DFT results

Sc₃Ni₂Zn in P4/mmm / r2SCAN (remark: metallic, and in good metals electrons carry most of the heat) / B/G ratio: 2.08 / v_l: 5.62 km/s / transverse acoustic velocity: 3.04 km/s / average sound speed v_avg: 3.39 km/s / T_D: 397 K / minimum lattice contribution to the thermal conductivity: 1.0 W m-1 K-1
C₁₀H₁₂CdN₁₀O₁₂ in P1̄ / r²SCAN+rVV10 / B/G ratio: 3.01 / v_l: 4.05 km/s / transverse acoustic velocity: 1.94 km/s / average sound speed v_avg: 2.19 km/s / T_D: 308 K / minimum lattice contribution to the thermal conductivity: 0.99 W m-1 K-1
Sr₂Sc₂O₅ in C2/m / r2SCAN / B/G ratio: 1.91 / v_l: 5.87 km/s / transverse acoustic velocity: 3.26 km/s / average sound speed v_avg: 3.63 km/s / T_D: 441 K / minimum lattice contribution to the thermal conductivity: 1.1 W m-1 K-1
BaTeF₆ in Fdd2 / r2SCAN / B/G ratio: 1.97 / v_l: 3.45 km/s / transverse acoustic velocity: 1.90 km/s / average sound speed v_avg: 2.11 km/s / T_D: 249 K / minimum lattice contribution to the thermal conductivity: 0.63 W m-1 K-1
Cr₂Se₃ in C2/m / r2SCAN (remark: metallic, and in good metals electrons carry most of the heat) / B/G ratio: 1.71 / v_l: 4.76 km/s / transverse acoustic velocity: 2.73 km/s / average sound speed v_avg: 3.03 km/s / T_D: 332 K / minimum lattice contribution to the thermal conductivity: 0.77 W m-1 K-1 [measured: Cr2Se3 (R-3): longitudinal speed of sound = 4.1 km/s, transverse speed of sound = 2.5 km/s (polycrystal, quoted from Zhang et al.)]
3R-CuGaO₂ / r2SCAN / B/G ratio: 2.65 / v_l: 6.46 km/s / transverse acoustic velocity: 3.23 km/s / average sound speed v_avg: 3.63 km/s / T_D: 487 K / minimum lattice contribution to the thermal conductivity: 1.5 W m-1 K-1
Mg₄RhPdSi₂ in P6̄m2 / r2SCAN (remark: metallic, and in good metals electrons carry most of the heat) / B/G ratio: 1.49 / v_l: 6.37 km/s / transverse acoustic velocity: 3.79 km/s / average sound speed v_avg: 4.20 km/s / T_D: 487 K / minimum lattice contribution to the thermal conductivity: 1.2 W m-1 K-1
Hf₃RuAl₃Ge₂ in P6̄2m / r2SCAN (remark: metallic, and in good metals electrons carry most of the heat) / B/G ratio: 2.03 / v_l: 5.03 km/s / transverse acoustic velocity: 2.74 km/s / average sound speed v_avg: 3.06 km/s / T_D: 355 K / minimum lattice contribution to the thermal conductivity: 0.89 W m-1 K-1
Ta4Cr3Mn in P4/mmm / r2SCAN (remark: metallic, and in good metals electrons carry most of the heat) / B/G ratio: 2.24 / v_l: 5.13 km/s / transverse acoustic velocity: 2.71 km/s / average sound speed v_avg: 3.03 km/s / T_D: 369 K / minimum lattice contribution to the thermal conductivity: 0.98 W m-1 K-1
chalcopyrite AgGaSe2 in I-42d / r2SCAN / B/G ratio: 3.33 / v_l: 3.79 km/s / transverse acoustic velocity: 1.75 km/s / average sound speed v_avg: 1.98 km/s / T_D: 202 K / minimum lattice contribution to the thermal conductivity: 0.48 W m-1 K-1 [measured: Debye temperature = 156 K (chalcopyrite)]
Nb₂FePtSn₂ in I4̄2d / r2SCAN / B/G ratio: 2.36 / v_l: 5.21 km/s / transverse acoustic velocity: 2.71 km/s / average sound speed v_avg: 3.03 km/s / T_D: 339 K / minimum lattice contribution to the thermal conductivity: 0.83 W m-1 K-1